Computed values

Q: What does DFT-LDA give for B2 AgMg (+1.5% biaxial strain in the (001) plane) (remark: doubtful: the k-mesh, or the interpolation on it, may be too coarse)?
A: The cell volume per atom is 17 Å³/atom.
Measurements on unstrained AgMg (Pm-3m) find a volume of 18.00 Å³/atom (diffraction).

Task: estimate the r²SCAN result for CaCu2O4 (I41/amd).
Answer: calculated electronic band gap 0.9 eV

Task: estimate the GGA-PBE result for Cu₂SrSi₂ (I4/mmm).
Answer: heat of formation -0.4 eV atom⁻¹

Task: estimate the r2SCAN+rVV10 result for silver(II) oxide (AgO) (C2/c).
Answer: density ρ 7.73 g/cm^3, decomposition energy (negative if stable) 10 meV per atom, cohesive energy (E_coh) 3.19 eV atom⁻¹ and density of states at the Fermi level 0.46 per eV per atom
Experimentally, AgO (P21/c) has a density of 7.4 g/cm³ (pycnometer).

Task: estimate the r²SCAN result for Cu₅Ac (Cmcm).
Answer: magnetization M 0.0 μB/atom

Task: estimate the PET-OMAD-S (machine-learned potential) result for rock-salt tantalum carbide (Fm3̄m) (at 2 GPa).
Answer: cell volume per atom 11 Å³/atom
As measured, TaC (Fm-3m) at ambient pressure has a volume of 11.04 Å³/atom (diffraction).

Task: estimate the HSE result for MgCa₂P₂ (Pmc2₁).
Answer: heat of formation -1.1 eV atom⁻¹

Task: estimate the PET-OMat-S (machine-learned potential) result for aluminum nitride (AlN) (-2% biaxial strain in the (0001) plane).
Answer: E(ε) − E(0) 12.72 meV per atom and mean biaxial stress (tension positive) -9.868 GPa

Task: estimate the GGA-PBEsol result for potassium lanthanum sulfide (KLaS₂) (R3̄m) (+4.5% biaxial strain in the (0001) plane).
Answer: E(ε) − E(0) 30.16 meV per atom and mean biaxial stress (tension positive) 3.703 GPa

Task: estimate the GGA-PBE result for AlNi₂Si (Fm3̄m).
Answer: density ρ 6.21 g/cm^3, decomposition energy (negative if stable) 51 meV per atom, cohesive energy (E_coh) 4.90 eV atom⁻¹ and density of states at the Fermi level 0.30 per eV per atom

Task: estimate the r²SCAN result for CaCu5-type Fe₅Th.
Answer: magnetization M 1.9 μB/atom

Task: estimate the r²SCAN result for Fe₂NaO₂N (Cmc2₁).
Answer: cell volume per atom 13 Å³/atom

Q: What does r²SCAN give for LiIrS₂O₈ (C2/m)?
A: The magnetization M is 0.0 μB/atom.

Q: What does r²SCAN give for Ca₂NI (R3̄m)?
A: The heat of formation is -1.4 eV atom⁻¹.

Q: What does r2SCAN+rVV10 give for Ag₂Tl₂TeS (Pmc2₁)?
A: The rigidity modulus is 13 GPa and the Young's modulus is 35 GPa.

Q: What does r²SCAN give for InMg₃NaS₅ (C2/m)?
A: The cell volume per atom is 19 Å³/atom.

Q: What does MACE-MPA-0 (machine-learned potential) give for IrHfCaSrO₆ (I4̄)?
A: The lowest Γ-point phonon frequency excluding acoustic modes (imaginary reported as negative) is -93.62 cm-1.

Task: estimate the r2SCANh result for Sr4Sn3VO12 (P21).
Answer: heat of formation -2.6 eV atom⁻¹

Task: estimate the r²SCAN result for RbTlWO4 (C2/c).
Answer: ion-clamped dielectric constant 3.19, minimum optical phonon frequency at q = 0 11 cm-1 and highest zone-centre vibrational frequency including the LO shift 934 cm-1

Task: estimate the PBE force theorem result for cubic perovskite strontium ferrate(IV) (transition: Curie).
Answer: Curie–Weiss temperature from the magnetic force theorem 918 K, width of the magnon spectrum from force-theorem calculations 288 meV and coefficient D of the long-wavelength magnon dispersion ħω ≈ Dq² from the force theorem 171 meV Å²

Task: estimate the GGA-PBEsol result for RuLaB₄ (Cmmm).
Answer: PBEsol orientation-averaged coefficient of linear thermal expansion α at 300 K in the full quasiharmonic approximation 6.2 10⁻⁶/K and PBEsol percentage of the other modes' thermal expansion cancelled at 300 K by phonons that stiffen on expansion 0.0 %

Q: What does GGA-PBEsol give for niobium (Nb) (-1% uniaxial strain along [110])?
A: The cell volume per atom is 17 Å³/atom.
In the lab, unstrained Nb (Im-3m) shows a volume of 18.07 Å³/atom (diffraction).

Task: estimate the r²SCAN result for α-calcium fluoride (+4.5% biaxial strain in the (001) plane, other dimensions held).
Answer: calculated smallest direct gap 7.567 eV
In the lab, unstrained CaF2 (fluorite, Fm-3m) shows a smallest direct gap of 11.7 eV (single crystal, Γ15-Γ1 interband transition, above exciton peak, reflection spectra).

Q: What does r²SCAN give for WTaO₅I (Cm)?
A: The density ρ is 7.05 g/cm^3, the decomposition energy (negative if stable) is 103 meV per atom and the cohesive energy (E_coh) is 6.15 eV atom⁻¹.

Task: estimate the r²SCAN result for PtUAs (Cc).
Answer: largest local moment 2.48 μB, J_s 0.51 T, absolute value of the spin polarization at E_F 64 % and min(E_non-FM) − E_FM 4.4 meV per magnetic atom

Q: What does r²SCAN give for GaCr₃B₄ (Pmmm)?
A: The cell volume per atom is 9 Å³/atom.

Task: estimate the GGA-PBEsol result for the (0 0 1) face of rock-salt rubidium chloride (Fm3̄m) (16.4 Å film).
Answer: E_vac − E_VBM 6.1 eV

Task: estimate the GGA-PBE result for BaS2 (C2/c).
Answer: density ρ 3.72 g/cm^3, decomposition energy (negative if stable) -22 meV per atom and cohesive energy (E_coh) 4.12 eV atom⁻¹
Experiment gives BaS2 (C2/c) a density of 3.84 g/cm³ (YbS2 type, single crystal, X-ray density, X-ray diffraction).

Task: estimate the r²SCAN result for BaTiSi2O7 (P4bm).
Answer: magnetization M 0.0 μB/atom

Q: What does r²SCAN give for LuNaO₂ (P6₃/mmc)?
A: The density ρ is 7.17 g/cm^3, the decomposition energy (negative if stable) is 28 meV per atom and the cohesive energy (E_coh) is 5.78 eV atom⁻¹.

Q: What does HSE give for LiSi₇S (P3̄m1)?
A: The calculated electronic band gap is 1.2 eV.

Task: estimate the GGA-PBE result for AlNiIrTi (P4mm).
Answer: heat of formation -0.7 eV atom⁻¹